Computed values

B1 sodium iodide | LDA | cell volume per atom 30.8 Å3/atom; vs observed: volume = 33.90 Å³/atom (diffraction)
CsIn (Fd-3m, cubic) | PET-OMat-S (machine-learned potential) | cell volume per atom 42.2 Å3/atom
ruthenium | EAM (force field) | cell volume per atom 13.6 Å3/atom; vs observed: volume = 13.57 Å³/atom (diffraction)
auricupride (AuCu3) | EAM (force field) | cell volume per atom 13.2 Å3/atom; vs observed: volume = 13.08 Å³/atom (diffraction)